First-principles data

Crystal  Space group  System  lab value  Functional  Computed electronic band gap [eV]
cubic aluminium phosphide  -  at a pressure of 4 GPa  AlP (F-43m) at ambient pressure: band gap 2.5 eV (4 K, excitonic edge of the indirect gap)  HSE06 hybrid DFT  2.28
SnMgLi2Te4  I-4  -  -  G0W0 with spin-orbit coupling  2.31
cesium beryllium phosphate  Pnma  -  -  HSE06 hybrid DFT  7.29
LiWO6P  P1  -  -  r2SCAN meta-GGA  2.71
zincblende boron phosphide  -  -  band gap 2.0 eV (adamantine, 300 K)  WC  1.15
AlOCl  Pmmn  -  -  HSE06 hybrid DFT  7.29
FeCoNiO4  Cm  -  -  r²SCAN+U  0.52
AlBeU  C2/m  -  -  r2SCAN meta-GGA  0.00
AlZnAu2La2  Pmc21  spin-unpolarized  -  r2SCAN meta-GGA  0.00
ZnO  F-43m  at 9 GPa  ZnO (zinc blende, F-43m) at ambient pressure: band gap 3.27 eV  HSE06@PBE  2.59
rocksalt scandium mononitride  Fm-3m  +2% strain applied along the [001] axis  unstrained ScN (Fm-3m): band gap 0.9 eV  r2SCAN meta-GGA  0.31
Ga2GeO5  C2/m  -  -  HSE06 hybrid DFT  4.61